DFT results

hybrid DFT (HSE06) run on MgIr4 (110) surface [I4/m], film thickness 4.3 Å finished: vacuum work function = 4.79 eV
DFT (r2SCAN) run on YRu2Zn20 (110) surface [Fd-3m], outermost layer a half-occupied layer of RuZn, subsurface 2 Zn finished: vacuum work function = 4.10 eV
DFT (r2SCAN) run on LiCu3 (213) surface [I4/mmm] finished: vacuum work function = 3.68 eV
r2SCAN+rVV10 run on Sc5GaTe4 (110) surface [I4/m] finished: vacuum work function = 3.37 eV
DFT (r2SCAN) run on TiAs (10-10) surface [P63/mmc] finished: vacuum work function = 4.38 eV
DFT (r2SCAN) run on Heusler Ni2ZrIn (111) surface [Fm-3m], outermost layer Ni, subsurface In finished: vacuum work function = 4.07 eV
DFT (PBEsol) run on Nb6MoRu (100) surface [I4/mmm], film thickness 4.5 Å finished: vacuum work function = 4.40 eV
DFT (r2SCAN) run on Sc2Nb3Si4 [Pnma], (100) surface, ending in half a plane of Sc over Si finished: vacuum work function = 3.47 eV
DFT (r2SCAN) run on Nb3N2 [Immm], (011) surface finished: vacuum work function = 3.73 eV
DFT (r2SCAN) run on La2RuC4 (010) surface [Ibam] finished: vacuum work function = 1.71 eV
DFT (LDA) run on Sc6As5Se (010) surface [C2/m], film thickness 11.5 Å finished: vacuum work function = 3.99 eV
r2SCAN+rVV10 run on 1T-PdSe2 [P-3m1], (11-20) surface, 3.8 Å film finished: vacuum work function = 4.57 eV [lab value: PdSe2 (puckered pentagonal layered, Pbca): work function 4.88 eV (film, 20 layers, Kelvin probe force microscopy)]
DFT (LDA) run on YRhPdZn (110) surface [F-43m], film thickness 9.1 Å finished: vacuum work function = 3.35 eV
MGGAC run on PdZrAs2 (100) surface [P4/nmm], film thickness 9.7 Å finished: vacuum work function = 4.64 eV
DFT (r2SCAN) run on Zr5Pt2In4 (011) surface [Pnma] finished: vacuum work function = 3.97 eV
r2SCAN+rVV10 run on stannite Cu2CdSiTe4 [I-42m], (110) surface, ending in Te over 2 Cu finished: vacuum work function = 5.28 eV